| Formula | Symmetry | Case | Functional | Result | experiment |
|---|---|---|---|---|---|
| Al3Ir2NiZr3 | P-62m, No. 189 | - | DFT (r2SCAN) | E_above_hull 12 meV per atom; cohesive energy per atom 6.10 eV atom⁻¹; DOS(EF) 0.42 per eV per atom; Sommerfeld parameter γ from the bare DOS at EF 8.91 mJ/(mol K²); crystal density 8.75 g/cc; E_form (SOC) -0.905 eV atom⁻¹ | - |
| V2CO | P63/mmc | +3.6% shear strain between [0001] and [1-100] | PBEsol+DMFT | Sommerfeld parameter γ 6.104 mJ/(mol K²) | - |
| Tl2PbCuN6O12 | Fmmm, No. 69 | - | DFT (r2SCAN) | vibrational contribution to the entropy at 50 K 114 J/(mol K); vibrational contribution to the entropy at 100 K 262 J/(mol K); vibrational contribution to the entropy at 200 K 480 J/(mol K); vibrational contribution to the entropy at 298 K 629 J/(mol K); vibrational contribution to the entropy at 600 K 935 J/(mol K); vibrational contribution to the entropy at 1000 K 1188 J/(mol K) | - |
| D019 GaFe3 | P6_3/mmc, No. 194 | - | PBEsol+DMFT | Sommerfeld parameter γ 85.72 mJ/(mol K²) | - |
| Co4Fe3Mn | P4/mmm, No. 123 | - | DFT (r2SCAN) | E_above_hull 0.0 meV per atom; cohesive energy per atom 4.75 eV atom⁻¹; DOS(EF) 0.17 per eV per atom; Sommerfeld parameter γ from the bare DOS at EF 3.20 mJ/(mol K²); crystal density 8.27 g/cc | - |
| Rh2La3B2N3 | I4/mmm, No. 139 | - | DFT (r2SCAN) | E_above_hull 0.0 meV per atom; cohesive energy per atom 6.25 eV atom⁻¹; DOS(EF) 0.20 per eV per atom; Sommerfeld parameter γ from the bare DOS at EF 4.8 mJ/(mol K²); crystal density 7.61 g/cc | - |
| InNi2La2 | P4/mbm, No. 127 | - | DFT (r2SCAN) | E_above_hull 16 meV per atom; cohesive energy per atom 4.35 eV atom⁻¹; DOS(EF) 0.69 per eV per atom; Sommerfeld parameter γ from the bare DOS at EF 8.15 mJ/(mol K²); crystal density 7.51 g/cc | Sommerfeld coefficient = 13 mJ/(mol K²) (from 1 to 4 K, from the heat capacity, on single crystals) |
| PdWHf2 | P4/mmm, No. 123 | +1.5% [110] uniaxial strain | PBEsol+DMFT | Sommerfeld parameter γ 6.660 mJ/(mol K²) | - |
| Ru2TiSc | Fm-3m, No. 225 | - | r²SCAN, harmonic | ratio of the frequencies just above and just below the lowest phonon gap in r2SCAN (1 for a gapless spectrum) 1.03; r2SCAN ZPE 37.0 meV per atom; r2SCAN vibrational entropy at 298 K 113.2 J/(mol K) | - |
| Pd14VSc | P4/mmm, No. 123 | - | DFT (r2SCAN) | E_above_hull 25 meV per atom; cohesive energy per atom 4.43 eV atom⁻¹; DOS(EF) 1.04 per eV per atom; Sommerfeld parameter γ from the bare DOS at EF 39.0 mJ/(mol K²); crystal density 10.97 g/cc | - |
| Cu2Pd7La3 | R-3m, No. 166 | - | DFT (r2SCAN) | E_above_hull 37 meV per atom; cohesive energy per atom 4.71 eV atom⁻¹; DOS(EF) 0.51 per eV per atom; Sommerfeld parameter γ from the bare DOS at EF 14.4 mJ/(mol K²); crystal density 9.58 g/cc | - |
| Zr6BAs2 | P-62m, No. 189 | - | DFT (r2SCAN) | E_above_hull 15 meV per atom; cohesive energy per atom 6.01 eV atom⁻¹; DOS(EF) 0.24 per eV per atom; Sommerfeld parameter γ from the bare DOS at EF 5.04 mJ/(mol K²); crystal density 6.96 g/cc | - |
| Pd2Rh3V3 | Immm, No. 71 | - | DFT (r2SCAN) | E_above_hull 51 meV per atom; cohesive energy per atom 5.16 eV atom⁻¹; DOS(EF) 0.81 per eV per atom; Sommerfeld parameter γ from the bare DOS at EF 15.20 mJ/(mol K²); crystal density 10.13 g/cc | - |
| Cu7Ge3 | C2/m, No. 12 | - | DFT (r2SCAN) | E_above_hull 87 meV per atom; cohesive energy per atom 3.80 eV atom⁻¹; DOS(EF) 0.29 per eV per atom; Sommerfeld parameter γ from the bare DOS at EF 6.8 mJ/(mol K²); crystal density 8.62 g/cc | - |
| Al2InAs3 | Cc, No. 9 | - | r²SCAN+rVV10 | vibrational contribution to the entropy at 50 K 21.0 J/(mol K); vibrational contribution to the entropy at 100 K 60.6 J/(mol K); vibrational contribution to the entropy at 200 K 130.8 J/(mol K); vibrational contribution to the entropy at 298 K 182.4 J/(mol K); vibrational contribution to the entropy at 600 K 281.4 J/(mol K); vibrational contribution to the entropy at 1000 K 356.4 J/(mol K) | - |
| Sn4Ni8CaSr | I422, No. 97 | - | PBEsol+DMFT | Sommerfeld parameter γ 27.01 mJ/(mol K²) | - |